Values from experiment

When KH2AsO4 (tetragonal, I-42d, Z = 4, 300 K) is measured, the unit-cell volume is 417 Å³.
Researchers measured SrFeO3 (perovskite, Pm-3m, Z = 1, cubic or pseudocubic perovskite cell) and found that its unit-cell volume is 57.92 Å³.
Researchers measured PbF2 (β, C1 (fluorite type), Fm-3m, Z = 4, 520 K) and found that its unit-cell volume is 209.1 Å³.
Researchers measured Cu2P2C12O7 (Pbcn, Z = 4, diffraction) and found that its unit-cell volume is 1259 Å³.
When BaGa2 (AlB2 type, P6/mmm, 3 atoms per cell) is measured, the unit-cell volume is 86.23 Å³.
When Tl4ZrTe4 (R-3, R-3, hexagonal axes, 81 atoms per cell, X-ray diffraction) is measured, the unit-cell volume is 2619 Å³.
Researchers measured CeRu4P12 (Im-3, 34 atoms per cell, X-ray diffraction) and found that its unit-cell volume is 519.3 Å³.
When Ce2Ge4Pt7 (Pnma, 52 atoms per cell, diffraction) is measured, the unit-cell volume is 929.2 Å³.